r2SCAN meta-GGA run on Pd₃S₈ (space group P1̄) finished: ΔEf = -0.22 eV per atom
PET-OMat-S (machine-learned potential) run on Pt6SnPb (space group Fm-3m), 1 + 1 superlattice finished: ΔEf = -0.22 eV per atom
r2SCAN+rVV10 run on Rb₂CeNpS₄ (space group P2/m) finished: ΔEf = -2.03 eV per atom
r2SCAN meta-GGA run on Sr₂LaBiO₆ (space group C2/m) finished: ΔEf = -2.57 eV per atom
r2SCAN meta-GGA run on La2RuAgN (space group P4/mmm) finished: ΔEf = -0.69 eV per atom
RPBE run on BaY2ZnO5 (space group Pnma) finished: ΔEf = -2.69 eV per atom
r2SCAN meta-GGA run on CaSn(CO₃)₂ (space group P2₁) finished: ΔEf = -1.88 eV per atom
revTPSS run on ZrMoZn₄ (space group F4̄3m) finished: ΔEf = -0.23 eV per atom
r2SCAN meta-GGA run on Mn₆FeCo (space group P4/mmm) finished: ΔEf = -0.03 eV per atom
r2SCAN meta-GGA run on Na₃Ca₃AlP₄ (space group P6₃mc) finished: ΔEf = -1.03 eV per atom
DFT-LDA run on Fe4TiSi3 (space group P4/mmm) finished: ΔEf = -0.80 eV per atom
r2SCAN meta-GGA run on Sr₂PdAgAl₄ (space group Amm2) finished: ΔEf = -0.46 eV per atom
r2SCAN meta-GGA run on V3S5 (space group C2/m) finished: ΔEf = -1.14 eV per atom
r2SCAN+rVV10 run on HgTe (space group P3221) finished: ΔEf = -0.15 eV per atom [measured: HgTe (F-43m): formation enthalpy = -33.9 kJ/mol (298 K)]
r2SCAN+D4 run on chalcopyrite copper indium sulfide finished: ΔEf = -0.64 eV per atom [measured: formation enthalpy = -221.7 kJ/mol]
r2SCAN+rVV10 run on Ba₂AuGaN (space group P2₁/m) finished: ΔEf = -0.69 eV per atom
r2SCAN+rVV10 run on BaHfSe₃ (space group Pnma) finished: ΔEf = -1.94 eV per atom
r2SCAN+U+rVV10 run on Rb₃MoO₄ (space group Pmn2₁) finished: ΔEf = -1.93 eV per atom
r2SCAN+rVV10 run on lithium aluminium amide (LiAl(NH₂)₄) (space group P2₁/c) finished: ΔEf = -0.62 eV per atom
MACE-MPA-0 (machine-learned potential) run on gittinsite (CaZrSi₂O₇) finished: ΔEf = -3.23 eV per atom
MACE-MPA-0 (machine-learned potential) run on Sn2SSe (space group C2/m) finished: ΔEf = -0.42 eV per atom
r2SCAN meta-GGA run on ZrMoSi (space group I4/mmm) finished: ΔEf = -0.68 eV per atom
r2SCAN meta-GGA run on V4Fe5Zn (space group P4/mmm) finished: ΔEf = -0.03 eV per atom
PET-OMat-S (machine-learned potential) run on TaMo₅ (space group P3̄m1) finished: ΔEf = -0.08 eV per atom
r2SCAN meta-GGA run on TiAu₄Zn₃ (space group P4/mmm) finished: ΔEf = -0.28 eV per atom
MACE-MPA-0 (machine-learned potential) run on BaSrCa₂Ag₂ (space group Amm2), m/n superlattice, m = 1, n = 1 finished: ΔEf = -0.17 eV per atom
r2SCAN meta-GGA run on Ta₅Ge₃B (space group P6₃/mcm) finished: ΔEf = -0.50 eV per atom
r2SCAN meta-GGA run on AgCrTiS4 (space group P1) finished: ΔEf = -1.05 eV per atom
r2SCAN+rVV10 run on C₁₂H₁₆O₂ (space group P2₁/c) finished: ΔEf = -0.20 eV per atom
r2SCAN meta-GGA run on Y3Cu8Zn (space group R3m) finished: ΔEf = -0.17 eV per atom
PBE+D3 run on strontium copper oxychloride (Sr₂CuO₂Cl₂) (space group I4/mmm) finished: ΔEf = -2.20 eV per atom
r2SCAN+U run on LiGeVO₄ (space group Imma) finished: ΔEf = -2.27 eV per atom